Simulation summary

* Y2AuSi3 (Fmmm): r2SCAN compression modulus 109 GPa
* tetragonal CaKCsH₄ (I4mm): PBEsol compression modulus 18 GPa
* hexagonal AlTi₂ (P6₃/mmc): r2SCAN compression modulus 122 GPa
* hexagonal Mg₃BN₃ (magnesium boron nitride) (P6₃/m): r2SCAN compression modulus 142 GPa
* tetragonal MnBa₂S₄ (I4/mmm): r2SCAN+rVV10 compression modulus 55 GPa
* orthorhombic La₂Te₂S (Cmc2₁): r2SCAN+rVV10 compression modulus 51 GPa
* orthorhombic Os₃Cr (Pmmn): r2SCAN compression modulus 387 GPa
* rocksalt lanthanum nitride (Fm3̄m): HSE06 compression modulus 135 GPa [lab value: bulk modulus = 135.5 GPa (powder, high-pressure XRD)]